Computed values

HfTiN2 (R-3m); PET-OMat-S (machine-learned potential); volume: 10.7 Å³ per atom
MgNiSb (Pnma); r2SCAN meta-GGA; volume: 18.2 Å³ per atom
Ga3Sc5 (P6_3/mcm); HSE06 hybrid DFT; volume: 21.1 Å³ per atom
silver aluminum selenide (P4_2/m); r2SCAN+rVV10; volume: 28.2 Å³ per atom; vs measured: AgAlSe2 (I-42d): volume 23.83 Å³/atom (diffraction)
Ti2Mn3Fe (R-3m); r2SCAN meta-GGA; volume: 13.2 Å³ per atom
LaMgPdSi2 (I-4m2); HSE12+SOC; volume: 19.2 Å³ per atom
Ag4SbSn (P4/mmm), (110) plane strained biaxially by +1%; AM05; volume: 19.6 Å³ per atom
GeIn2Te4 (I-4); r2SCAN+rVV10; volume: 36.1 Å³ per atom